Simulation summary

## L12 scandium trialuminide (ScAl3), at 15 GPa
PET-OMAD-S (machine-learned potential) results
wavenumber of the lowest-lying optical phonon at the Brillouin zone centre (negative if imaginary): 282.7 cm^-1
isotropically averaged linear thermal expansion coefficient (TEC) at room temperature: 9.038 10⁻⁶/K
Grüneisen γ(300 K): 1.633
Cp at room temperature: 85.40 J/(mol K)
third-law entropy at 298.15 K: 77.36 J/(mol K)
observed: ScAl3 (Pm-3m) at ambient pressure: linear thermal expansion coefficient 16 10⁻⁶/K (polycrystal, 298 to 1173 K, push-rod dilatometry)